Calculated properties

We ran HSE03 on Al4NAs3 [Pmm2] (on the lattice of Ga4NAs3) and found that its calculated band-gap energy is 0.00 eV. When Au2Ag2SnBi(100) surface [I4mm] (t_film = 4.1 Å) is calculated with HSE06 hybrid DFT, the calculated band-gap energy is 0.00 eV. We ran r²SCAN+SOC on ordered Mg0.5Cd0.5S0.5Se0.5 [Pm] and found that its calculated band-gap energy is 2.04 eV. When the (111) surface of YbTl3 [Pm-3m] (8.2 Å film) is calculated with HSEsol (remark: 4f levels left out), the calculated band-gap energy is 0.00 eV. When Te2P2S [R-3m] is calculated with HSE06+D3, the calculated band-gap energy is 0.72 eV. When Rb2PtTe2 [Immm] is calculated with HISS+SOC, the calculated band-gap energy is 1.83 eV. We ran HSE06 hybrid DFT on BaZnGeSe4 [Ama2] and found that its calculated band-gap energy is 2.41 eV. Measurements on BaZnGeSe4 (Ama2) find a band gap of 2.46 eV (powder). When Fe5Ru4Si3 [Imm2] is calculated with HISS, the calculated band-gap energy is 0.00 eV. When LuSiO [R-3m] (applied [11-20]–[1-100] shear of +3.38%) is calculated with HSE06 hybrid DFT, the calculated band-gap energy is 1.09 eV. When the random-alloy phase of Mg1.8Zn0.2PN3 [Cmc21] is calculated with HSE06 hybrid DFT, the calculated band-gap energy is 4.92 eV. We ran HSE06 hybrid DFT on Cr2PdNi3P3 [Amm2] and found that its calculated band-gap energy is 0.00 eV. We ran r2SCAN meta-GGA on Mn2Co5Pt [P4mm] (ε_biax = +3% in the (110) plane, all other strains zero) and found that its calculated band-gap energy is 0.00 eV. When ordered Mg0.5Zn0.5Te [P-4m2] is calculated with TASK, the calculated band-gap energy is 2.99 eV. We ran r2SCAN meta-GGA on Co4PdS5 [P42/mmc] and found that its calculated band-gap energy is 0.53 eV. When FeIr8 [I4/mmm] is calculated with r2SCAN meta-GGA, the calculated band-gap energy is 0.00 eV. When TiLi2 [P6/mmm] is calculated with r2SCAN meta-GGA, the calculated band-gap energy is 0.00 eV. We ran DFT (PBEsol) on CrVO4-type aluminum orthophosphate and found that its calculated band-gap energy is 5.07 eV. When AlPO4 (phase not stated) is measured, the optical gap is 8.1 eV. When In3Ta3O6(BO3)2 [P-62m] is calculated with r2SCAN meta-GGA, the calculated band-gap energy is 1.63 eV. When Ge4Se3Te [Pm] (+1.6% uniaxial strain along [010]) is calculated with GW (G₀W₀@r²SCAN), the calculated band-gap energy is 1.03 eV. When ordered Hg0.125Cd0.875Te [F-43m] is calculated with HSE06 hybrid DFT, the calculated band-gap energy is 1.28 eV. We ran r2SCAN meta-GGA on C40 niobium digermanide and found that its calculated band-gap energy is 0.00 eV. In the lab, it shows a band gap of 0 eV (CrSi2 type, metallic, no gap). We ran HSE06 hybrid DFT on LiCd2GaS4 [I-4] (ε_biax = +1.5% in the (001) plane) and found that its calculated band-gap energy is 2.93 eV. When Rb2WBr2F4 [I4/mmm] is calculated with HSE06 hybrid DFT, the calculated band-gap energy is 2.50 eV. We ran r²SCAN+rVV10 on ordered AgInTe1.5Se0.5 [P-4] (NM calculation) and found that its calculated band-gap energy is 0.40 eV.